Laboratory data

[experimental] YNiGe (Pnma, 12 atoms per cell, Guinier powder X-ray diffraction): volume of the unit cell = 211.3 Å³
[experimental] Sr5Cd2Sb5F (Cmcm, Z = 4, 120 K, diffraction): volume of the unit cell = 1552 Å³
[experimental] CrSi2 (C40, P6422, 9 atoms per cell, single crystal, single-crystal X-ray diffraction): volume of the unit cell = 108.1 Å³
[experimental] TiS2 (P-3m1, 3 atoms per cell, 298 K, powder X-ray diffraction): volume of the unit cell = 57.42 Å³
[experimental] Nb4C3 (Pm-3m, 7 atoms per cell): volume of the unit cell = 87.82 Å³
[experimental] CsAgF3 (I4/mcm, Z = 4, powder, X-ray diffraction): volume of the unit cell = 358.8 Å³
[experimental] CaTiN2 (Pmn21, 8 atoms per cell, 293 K, diffraction): volume of the unit cell = 107.3 Å³
[experimental] SrFFeAs (tetragonal, P4/nmm, 8 atoms per cell): volume of the unit cell = 142.8 Å³
[experimental] Zr5AlSn3 (P63/mcm, 18 atoms per cell, diffraction): volume of the unit cell = 380.9 Å³
[experimental] KNbO3 (perovskite, Pm-3m, 5 atoms per cell): volume of the unit cell = 64.48 Å³
[experimental] In2VO5 (orthorhombic, Pnma, Z = 4, single crystal, 293 K, single-crystal x-ray diffraction): volume of the unit cell = 374.2 Å³
[experimental] U2N3 (β, La2O3 type, P-3m1, 5 atoms per cell, neutron diffraction): volume of the unit cell = 69.06 Å³
[experimental] Na5BiP4O14 (P-1, 48 atoms per cell, diffraction): volume of the unit cell = 608.7 Å³
[experimental] NdMg (Pm-3m, Z = 1, diffraction): volume of the unit cell = 57.92 Å³
[experimental] Rb6Ba4Cu12Se13 (Im-3, 70 atoms per cell, 273 K, diffraction): volume of the unit cell = 1804 Å³
[experimental] RhF3 (R-3c, hexagonal axes, 24 atoms per cell): volume of the unit cell = 278.3 Å³